Calculated properties

compound & space group & case & method & average volume per atom [A^3/atom] & lab value \\
\hline
B$_{2}$AsSb & P$\bar{4}$m2, no. 115 & (100) in-plane biaxial strain of +1% & PET-OMat-S (machine-learned potential) & 16.4 & - \\
KVO$_{3}$ (potassium metavanadate) & Amm2, no. 38 & - & r2SCAN & 14.0 & KVO3 (Pbcm): volume 15.87 Å³/atom (diffraction) \\
FePtO$_{4}$ & P2$_{1}$/m, no. 11 & - & r2SCAN & 10.5 & - \\
CaRh2P2 & I4/mmm & - & r2SCAN & 15.6 & - \\
wurtzite cadmium telluride & P6$_{3}$mc, no. 186 & - & LDA & 32.6 & CdTe (F-43m): volume 34.01 Å³/atom (diffraction) \\
CaMgSn & F$\bar{4}$3m, no. 216 & - & r²SCANh & 30.2 & CaMgSn (Pnma): volume 26.68 Å³/atom (diffraction) \\
SnGeSi2H2 & P3m1 & - & r²SCAN+rVV10 & 18.6 & - \\
Ra$_{3}$Ba$_{5}$Pb$_{4}$ & P$\bar{3}$m1, no. 164 & - & r²SCAN+rVV10 & 43.2 & - \\
Na$_{2}$OsTaO$_{6}$ & C2/m, no. 12 & - & r2SCAN & 11.5 & - \\
zinc blende aluminum phosphide & F$\bar{4}$3m, no. 216 & - & PBE & 20.9 & - \\
CoTeO$_{4}$ & P2$_{1}$/c, no. 14 & - & r²SCAN+U & 11.2 & - \\
CuMnF$_{4}$ & Cc, no. 9 & - & r2SCAN & 12.1 & - \\
Cd4HgS2Te3 & Cm & - & PBE & 32.0 & - \\
NaAlI$_{4}$ (sodium tetraiodoaluminate) & P$\bar{4}$2c, no. 112 & - & PBE & 53.1 & NaAlI4 (Pnma): volume 41.29 Å³/atom (diffraction) \\
Ti$_{6}$Ga$_{2}$B & P$\bar{6}$2m, no. 189 & - & r2SCAN & 15.2 & - \\
BaPt$_{2}$As$_{2}$ & I4/mmm, no. 139 & - & r2SCAN & 21.0 & - \\